compound & symmetry & case & theory & remark & result & experimental value \\
\hline
AuPd$_{2}$Te$_{6}$ & #162 & - & r2SCAN+rVV10 & - & bulk modulus 65 GPa & - \\
LiMnO4·3H2O & P63mc & electrons & HSE06 + spin-orbit coupling & The electrons are so heavy that they may hop rather than move in bands, which the calculation assumes & Seebeck coefficient at 300 K (doping 1e+18 per cm³) -854 μV/K; Seebeck coefficient at 300 K (doping 1e+19 per cm³) -656 μV/K; Seebeck coefficient at 300 K (doping 1e+20 per cm³) -458 μV/K; Seebeck coefficient at 300 K (doping 1e+21 per cm³) -262 μV/K & - \\
Ru$_{2}$HfAs$_{2}$ & #139 & - & PET-MAD-S 1.6 (machine-learned potential) & - & shear modulus (Hill average) 38.15 GPa; Young's modulus (Hill average) 107.0 GPa; elastic constant C11 271.7 GPa; elastic constant C12 149.2 GPa; elastic constant C13 124.7 GPa; elastic constant C33 292.0 GPa & - \\
TiCsFrCl$_{6}$ & #216 & - & HSE06 & - & lowest optical phonon at the zone centre (negative if imaginary) 38.86 cm⁻¹ & - \\
h-BN & #194 & Fe incorporated on the B sublattice & DD-RSH-CAM & - & zero phonon line (hole capture at charge -1) 4.53 eV; relaxation energy (hole capture at charge -1) 0.53 eV; mean phonon energy (hole capture at charge -1) 124 meV; lower bound on the Huang Rhys factor (hole capture at charge -1) 4.3; classical barrier to nonradiative capture (hole capture at charge -1) 7.57 eV; emission peak if radiative (hole capture at charge -1) 4.00 eV & - \\
GaLaPoO$_{6}$ & #163 & - & r2SCAN & - & mean Bader basin volume (La) 19.4 Å³; mean Bader basin volume (Ga) 7.0 Å³; mean Bader basin volume (Po) 11.7 Å³; mean Bader basin volume (O) 14.8 Å³ & - \\
K2CoAs2 & Cmcm & - & PBE & - & lattice constant a 6.701 Å; lattice constant b 14.80 Å; lattice constant c 5.528 Å & - \\
a-SiCN:H (29 at.% Si, 32 at.% C, 26 at.% N and 13 at.% H, mass density 2.337 g cm⁻³) & - & - & r2SCAN+rVV10 & a learned potential made the glass; this method failed its lab check; its conductivities tend to be low & Allen-Feldman thermal conductivity (600 K) 1.25 W/(m K) & - \\
Ce$_{4}$C$_{2}$Br$_{5}$ & #71 & - & r2SCAN+rVV10 & - & mean Bader basin volume (Ce) 22.0 Å³; mean Bader basin volume (C) 15.0 Å³; mean Bader basin volume (Br) 34.0 Å³ & - \\
MnRbI$_{2}$Cl & #123 & - & r2SCAN+U+rVV10 shifted to the HSE06 gap & - & onset of direct absorption at 1 per μm 3.79 eV; calculated onset above band gap 0.48 eV; onset of direct absorption at 10 per μm 4.32 eV; direct absorption at 589 nm 0.00 per μm; efficiency of an ideal solar cell 0.5 μm thick by direct absorption 0.3 % & - \\
B20 RuGe & #198 & vacant Ru site & r2SCAN with HSE06 band edges & - & transition level above valence band (0/-1) 0.01 eV; transition level below conduction band (0/-1) 0.60 eV; transition level above valence band (-1/-2) 0.03 eV; transition level below conduction band (-1/-2) 0.58 eV & - \\
Na2Pb3PaSe6 & C2/m & - & r2SCAN+rVV10 & - & mean electron effective mass 2.50 m_e & - \\
CdZnSe2 & I-42d & (102) surface, ending in Se over Cd2Zn2Se2, from the bulk band edges & HSE06 & - & surface electron affinity 4.4 eV & - \\
CrF$_{3}$ & #167 & - & AM05 & - & spin moment of Cr 2.30 μB & ordered moment 3 μB (for Cr, 4.2 K) \\
Co$_{3}$NbP$_{4}$O$_{16}$ & #6 & - & r2SCAN+U & - & energy above hull 75 meV/atom; density 3.78 g/cm³ & - \\
amorphous Zr$_{0.38}$La$_{0.29}$Hf$_{0.19}$Nb$_{0.14}$O$_{x}$ & - & - & r2SCAN with HSE06's shift & a learned potential made the glass & calculated Tauc gap 4.590 eV; refractive index at 633 nm 2.141 & - \\
inverse spinel Fe$_{2}$CuO$_{4}$ & #74 & - & r2SCAN+U & without LO-TO splitting & highest zone-center phonon frequency 698 cm-1 & Fe2CuO4 (I41/amd): highest zone-centre phonon 696 cm⁻¹ (powder, nanostructure, Raman spectroscopy at room temperature) \\
Na$_{2}$SiSe$_{3}$ & #36 & - & PBEsol & - & static dielectric constant 7 & - \\
MnLaBa$_{2}$Se$_{5}$ & #36 & temp. 300 K & r2SCAN+rVV10 & - & frequency below which heat is carried (50%) 35 cm-1; frequency below which heat is carried (90%) 79 cm-1 & - \\
ordered Hf$_{0.5}$Zr$_{0.5}$O$_{2}$ & #7 & pair made of Ga incorporated on the Hf sublattice and Y incorporated on the Hf sublattice, compositionally ordered alloy & r2SCAN & some electrons of Ga_Hf–Y_Hf(-4) may be the host's own; the host may rearrange around Ga_Hf–Y_Hf(-4); some electrons of Ga_Hf(-3) may be the host's own; the host may rearrange around Ga_Hf(-3) & binding energy (positive if they attract) (Ga_Hf(-3) + Y_Hf(-1) → Ga_Hf–Y_Hf(-4)) -0.36 eV & - \\
Bi4Se3S3 & Pmc21 & holes & HSE06 + spin-orbit coupling & - & highest power factor over relaxation time (300 K) 4.8 ×10¹⁰ W/(m K² s); highest power factor over relaxation time (600 K) 10 ×10¹⁰ W/(m K² s); highest power factor over relaxation time (900 K) 20 ×10¹⁰ W/(m K² s) & - \\
Mo$_{2}$Ca$_{5}$N$_{7}$ & #2 & - & r2SCAN & - & elastic constant (C11) 165 GPa; elastic constant (C12) 48.1 GPa; elastic constant (C13) 55.8 GPa; elastic constant (C22) 153 GPa; elastic constant (C23) 56.3 GPa; elastic constant (C33) 143 GPa & - \\
A15 AuV$_{3}$ & - & Sb incorporated on the Au sublattice, with 12.5% antimony & PBEsol+DMFT & - & largest lasting moment of a d shell in the paramagnet 0.525 μB; largest instantaneous moment of a d shell 1.984 μB & - \\
Ca$_{3}$PI$_{3}$ & #214 & - & r2SCAN+rVV10 & - & bulk modulus 28 GPa & - \\
Br$_{3}$AsF$_{6}$ & #2 & - & r2SCAN+rVV10 shifted to the HSE06 gap & - & onset of direct absorption at 1 per μm 3.17 eV; calculated onset above band gap 0.11 eV; onset of direct absorption at 10 per μm 3.82 eV; direct absorption at 589 nm 0.00 per μm; efficiency of an ideal solar cell 0.5 μm thick by direct absorption 2.5 % & - \\
Co2Si & Fm-3m & -2% biaxial strain in the (001) plane & PBEsol+DMFT & - & largest lasting moment of a d shell in the paramagnet 0.262 μB; largest instantaneous moment of a d shell 1.381 μB; mass enhancement of the quasiparticles 1.538 & - \\
half-Heusler SnPdHf & - & - & r2SCAN & - & highest polar longitudinal frequency 206 cm-1 & - \\
CuPt$_{4}$Ba$_{2}$Ge$_{3}$ & #115 & - & r2SCAN & - & states at Fermi level with spin-orbit coupling 0.53 per eV per atom & - \\
CdFr$_{2}$Te$_{2}$ & #72 & - & r2SCAN+rVV10 & - & mean Bader basin volume (Fr) 47.8 Å³; mean Bader basin volume (Cd) 22.1 Å³; mean Bader basin volume (Te) 55.1 Å³ & - \\
NiAg$_{2}$Na$_{2}$Cl$_{6}$ & #12 & - & r2SCAN+U+rVV10 & - & nearest neighbours (Ni–Cl) 2.39 Å; nearest neighbours (Ag–Cl) 2.68 Å; nearest neighbours (Na–Cl) 2.71 Å & - \\
ordered Hf$_{0.5}$Zr$_{0.5}$SiO$_{4}$ & #119 & - & r2SCAN & signs depend on the cell's orientation & ions' part of the Pockels coefficient (r51) 0.15 pm/V; ions' part of the Pockels coefficient (r13) -0.06 pm/V & - \\
Pt$_{2}$YSr & #123 & - & r2SCAN & - & absorption of a small sphere in water (400 to 700 nm) 23 μm²/μm³; absorption of a small sphere in water (700 to 1350 nm) 8.0 μm²/μm³ & - \\